DFT results

formula; space group; lab value; theory; result
monoclinic SrBiO(BO₃); #14; -; DFT (r2SCAN); "elastic shear modulus 35.4 GPa; Young's modulus E 93.3 GPa; transverse contraction ratio 0.32; crystal density 6.12 g/cm³; bulk modulus of elasticity 84.4 GPa; universal anisotropy factor AU 0.13"
tetragonal BaIr₂GaGe; #107; -; DFT (r2SCAN); "elastic shear modulus 54.3 GPa; Young's modulus E 132 GPa; transverse contraction ratio 0.21; crystal density 10.6 g/cm³; bulk modulus of elasticity 68.9 GPa; universal anisotropy factor AU 0.78"
hexagonal Sm₃MnAlS₇; #173; -; DFT (r2SCAN); "elastic shear modulus 35 GPa; Young's modulus E 89 GPa"
antiperovskite Sc₃PbB; -; -; DFT (r2SCAN); "elastic shear modulus 72.2 GPa; Young's modulus E 168 GPa; transverse contraction ratio 0.17; crystal density 5.75 g/cm³; bulk modulus of elasticity 84.3 GPa; universal anisotropy factor AU 0.09"
trigonal Y₃Zr₂N₄; #164; -; DFT (r2SCAN); "elastic shear modulus 75 GPa; Young's modulus E 194 GPa"
Au3GaAl2; P21/m; -; DFT (r2SCAN); "elastic shear modulus 41.3 GPa; Young's modulus E 110 GPa; transverse contraction ratio 0.34; crystal density 11.5 g/cm³; bulk modulus of elasticity 108 GPa; universal anisotropy factor AU 1.5"
Sc2Ir4GaSi3; P-4m2; -; DFT (r2SCAN); "elastic shear modulus 44.3 GPa; Young's modulus E 124 GPa; transverse contraction ratio 0.39; crystal density 10.5 g/cm³; bulk modulus of elasticity 195 GPa; universal anisotropy factor AU 0.47"
hexagonal AlMoO₃; #187; -; r2SCAN+U; "elastic shear modulus 88 GPa; Young's modulus E 233 GPa"
MgFeCrO4; P4122; -; r2SCAN+U; "elastic shear modulus 86 GPa; Young's modulus E 225 GPa"
trigonal HfTeSe; #156; -; r2SCAN+rVV10; "elastic shear modulus 22.1 GPa; Young's modulus E 53.5 GPa; transverse contraction ratio 0.21; crystal density 7.60 g/cm³; bulk modulus of elasticity 26.9 GPa; universal anisotropy factor AU 2.5"
orthorhombic Sc₂ZrO; #65; -; DFT (r2SCAN); "elastic shear modulus 59 GPa; Young's modulus E 149 GPa"
triclinic Ca₃Mn₃N₅; #2; -; DFT (r2SCAN); "elastic shear modulus 47.9 GPa; Young's modulus E 124 GPa; transverse contraction ratio 0.30; crystal density 4.01 g/cm³; bulk modulus of elasticity 102 GPa; universal anisotropy factor AU 0.77"
triclinic Cs₂Hf₈NiBe₇HgTe₈; #1; -; r2SCAN+rVV10; "elastic shear modulus 33 GPa; Young's modulus E 80 GPa"
monoclinic CsReO₂Cl₄; #14; -; DFT (r2SCAN); "elastic shear modulus 4.1 GPa; Young's modulus E 10.6 GPa; transverse contraction ratio 0.30; crystal density 3.87 g/cm³; bulk modulus of elasticity 8.5 GPa; universal anisotropy factor AU 0.45"
orthorhombic TmAlSi; #63; -; DFT (r2SCAN); "elastic shear modulus 72.0 GPa; Young's modulus E 174 GPa; transverse contraction ratio 0.21; crystal density 6.60 g/cm³; bulk modulus of elasticity 99.0 GPa; universal anisotropy factor AU 0.24"
orthorhombic Ca₂BiTaO₆; #36; -; DFT (r2SCAN); "elastic shear modulus 27.4 GPa; Young's modulus E 71.5 GPa; transverse contraction ratio 0.30; crystal density 6.09 g/cm³; bulk modulus of elasticity 55.3 GPa; universal anisotropy factor AU 2.3"
rhombohedral Ca₂Rh₃Ga; #166; -; DFT (r2SCAN); "elastic shear modulus 48.3 GPa; Young's modulus E 127 GPa; transverse contraction ratio 0.32; crystal density 7.18 g/cm³; bulk modulus of elasticity 119 GPa; universal anisotropy factor AU 0.39"
Ba3AcMnFeTi2O12; I41/amd; -; DFT (r2SCAN); "elastic shear modulus 102 GPa; Young's modulus E 256 GPa"
cubic Y₆Al₂CN; #225; -; DFT (r2SCAN); "elastic shear modulus 71.4 GPa; Young's modulus E 169 GPa; transverse contraction ratio 0.18; crystal density 4.53 g/cm³; bulk modulus of elasticity 88.7 GPa; universal anisotropy factor AU 0.01"
monoclinic La₃Mg₇Ag₄; #12; -; DFT (r2SCAN); "elastic shear modulus 13.7 GPa; Young's modulus E 37.7 GPa; transverse contraction ratio 0.37; crystal density 4.95 g/cm³; bulk modulus of elasticity 48.5 GPa; universal anisotropy factor AU 1.4"
AuSn; P21/m; "AuSn (NiAs type, P63/mmc): density 11.6 g/cm³; AuSn (hexagonal, P63/mmc): Poisson's ratio 0.3 (resonance); AuSn (δ, P63/mmc): Young's modulus 87 GPa (bulk specimen, nanoindentation)"; DFT (r2SCAN); "elastic shear modulus 19.6 GPa; Young's modulus E 54.3 GPa; transverse contraction ratio 0.39; crystal density 11.8 g/cm³; bulk modulus of elasticity 77.0 GPa; universal anisotropy factor AU 2.3"
triclinic Cr₃Ti(PO₄)₆; #1; -; r2SCAN+U; "elastic shear modulus 45.0 GPa; Young's modulus E 108 GPa; transverse contraction ratio 0.20; crystal density 3.03 g/cm³; bulk modulus of elasticity 59.5 GPa; universal anisotropy factor AU 0.63"
La6SbAs2S3; C2/m; -; r2SCAN+rVV10; "elastic shear modulus 42.6 GPa; Young's modulus E 107 GPa; transverse contraction ratio 0.26; crystal density 5.90 g/cm³; bulk modulus of elasticity 74.8 GPa; universal anisotropy factor AU 1.4"
tetragonal Nd₂InGe₂; #127; -; DFT (r2SCAN); "elastic shear modulus 37.7 GPa; Young's modulus E 95.3 GPa; transverse contraction ratio 0.26; crystal density 7.34 g/cm³; bulk modulus of elasticity 66.4 GPa; universal anisotropy factor AU 0.63"